First-principles data

monoclinic Sc3Cu7Zn2 [C2/m], neutral V_Sc (16-fold site), 36-atom cell, chemical potentials of the pure elements by PET-MAD-S 1.6 (machine-learned potential) => defect formation enthalpy ΔHf 2.23 eV
tetragonal BaGaAlSe4 [P4/nbm] by r²SCAN+rVV10 => degree of elongation of the equilibrium particle shape 1.68, Wulff shape flatness 1, largest {hkl} Wulff area fraction 49 %, average surface energy of the equilibrium crystal shape 0.45 J m-2, 5 nm particle formation energy -1.280 eV atom⁻¹, equilibrium morphology sphericity 0.88
monoclinic CoAgSn4 [C2/c] by DFT (r2SCAN) => mean Bader effective charge QB of Co -0.44 e, mean Bader effective charge QB of Ag -0.25 e, mean Bader effective charge QB of Sn 0.17 e
orthorhombic Ba2SbS3 [Immm] by r²SCAN+rVV10 => average volume per atom 29.2 A^3/atom
Sr3IrZn3 [Imm2] by DFT (r2SCAN) => net magnetization 0.00 μB per atom
Ga3AlN4 [R3m], +1.6% uniaxial strain along [11-20] by DFT (PBEsol) => calculated min. direct gap 2.005 eV; vs experiment: Ga3AlN4 (alloy, P63mc): band gap = 3.95 eV (film, 106 nm, 300 K, spectroscopic ellipsometry)
tetragonal UCuPO [P4/nmm] by DFT (r2SCAN) => splitting between the top valence band and the next same-spin band 0.17 eV
orthorhombic Pb3SnS4 [Pmma] by DFT (r2SCAN) => formation energy from the elements -0.60 eV atom⁻¹
orthorhombic GdYScSbO7 [Imma] by DFT (r2SCAN) (remark: without LO-TO splitting) => highest optical phonon frequency at Γ 804 cm⁻¹
rhombohedral NaInO2 [R-3m] by DFT (r2SCAN) => shear modulus μ 64 GPa, Young's modulus E 159 GPa
monoclinic Y2Ge2O7 [C2/m] by r²SCAN + SOC => VB spin splitting 0.00 meV, spin-splitting parameter α of the valence band 0.00 eV Å, spin splitting of the conduction band 0.00 meV, coefficient α of the linear-in-k spin splitting in the conduction band 0.00 eV Å
monoclinic HfZrTiNi2Pd2As4 [Pm] by DFT (r2SCAN) => electric field gradient Vzz at Hf 10.4 ×10²¹ V/m², Hf-site field-gradient asymmetry parameter 0.85, magnitude of e²qQ/h at the Hf site 847 MHz, highest zero-field quadrupole resonance frequency of the Hf nuclei 167 MHz, electric field gradient Vzz at Zr -2.23 ×10²¹ V/m², Zr-site field-gradient asymmetry parameter 0.33
trigonal CsNiIrBr6 [P312] by r²SCAN+U+rVV10 shifted to the HSE06 gap => n(E ⊥ c) at 589 nm 2.04, refractive index for 589 nm light polarised parallel to the c-axis 1.96
rhombohedral RbAlIn2I6 [R3] by HISS => lowest ω_opt(Γ) (< 0 if imaginary) 23.99 cm⁻¹
cubic Er3Pd8Sb4 [Fm-3m] by DFT (r2SCAN) => Er 5d electron count per atom (filled states) 2.1, Er 5d-band center vs. EF (occupied states) -2.90 eV, Pd 4d electron count per atom (filled states) 9.4, Pd 4d-band center vs. EF (occupied states) -3.21 eV, Sb 5s electron count per atom (filled states) 1.5, Sb 5s-band center vs. EF (occupied states) -10.46 eV
HgAsS2Br [P21/m] by r²SCAN+rVV10 => formation energy from the elements -0.26 eV atom⁻¹